Simulation summary

Q: What does HSEsol give for tetragonal BaMoO₄?
A: The V/N is 16.2 Å³/atom.
As measured, it has a volume of 16.67 Å³/atom (298 K, diffraction).

Task: estimate the HSE result for MgPd3Cu2 in P-3m1.
Answer: V/N 14.1 Å³/atom

Q: What does HSE give for tetragonal Sr₄S₃Se in No. 123 (pressurized to 0.5 GPa)?
A: The V/N is 28.1 Å³/atom.

Q: What does GGA-PBEsol give for Y3PtAg2 in P4/mmm?
A: The V/N is 22.1 Å³/atom.

Task: estimate the vdW-DF2 result for rhombohedral BaSbO₃ in No. 148.
Answer: V/N 16.5 Å³/atom

Task: estimate the SevenNet-0 (machine-learned potential) result for orthorhombic Cs₂PtF₂Br₂ in No. 25.
Answer: V/N 35.1 Å³/atom

Q: What does GGA-PBEsol give for Ge9Sn in I-4 (-1.6% biaxial strain in the (001) plane)?
A: The V/N is 23.5 Å³/atom.

Q: What does HSE give for hexagonal W₃Co₂Al₃ in No. 189?
A: The V/N is 14.1 Å³/atom.

Task: estimate the rev-vdW-DF2 result for rhombohedral Li₂HfCl₆ in No. 148.
Answer: V/N 22.2 Å³/atom

Task: estimate the GGA-PBEsol result for RbCdCl3 in P63/mmc (+1.5% biaxial strain in the (10-10) plane).
Answer: V/N 28.9 Å³/atom
When unstrained RbCdCl3 (Pnma) is measured, the volume is 26.90 Å³/atom (diffraction).

Q: What does r²SCAN give for wurtzite-stannite Cu₂CdGeS₄ in No. 31?
A: The V/N is 19.8 Å³/atom.
Experiment gives it a volume of 19.85 Å³/atom (diffraction).

Task: estimate the r²SCAN result for tetragonal YSnS in No. 129.
Answer: V/N 23.8 Å³/atom

Task: estimate the HSE06+D3 result for orthorhombic PNCl₂ in No. 36.
Answer: V/N 24.2 Å³/atom
Measurements on PNCl2 (Pnma) find a volume of 23.65 Å³/atom (diffraction).

Q: What does MACE-MPA-0 (machine-learned potential) give for tetragonal CrN in No. 139?
A: The V/N is 8.7 Å³/atom.
In the lab, CrN (Fm-3m) shows a volume of 8.92 Å³/atom (diffraction).

Q: What does RPBE give for NaCrSi2O6 in C2/c?
A: The V/N is 11.2 Å³/atom.
Experimentally, it has a volume of 10.46 Å³/atom (diffraction).

Q: What does r²SCAN give for monoclinic Zr₂Ir₂BiAs in No. 6?
A: The V/N is 20.7 Å³/atom.